Simulation summary

compound & space group & functional & result & lab value \\
\hline
BiSb₂ & C2/m & r²SCAN+rVV10 & electrons per atom (filled shells, Sb 5p) 3.2; band centre from the Fermi level (filled shells, Sb 5p) -3.10 eV & - \\
Ir₄SnBi₁₂ & Im3̄ & r²SCAN+rVV10 & mean Bader charge (Ir) -0.80 e; mean Bader charge (Sn) 0.22 e; mean Bader charge (Bi) 0.25 e & - \\
A15 Nb₃Pt & - & HSE06 & density of states within about 0.4 eV of the Fermi level 0.791 states/eV per atom & - \\
monoclinic KO₃Cl & - & mBJ & calculated band gap 7.70 eV & band gap 8.0 eV (reflection and photoemission yield spectra) \\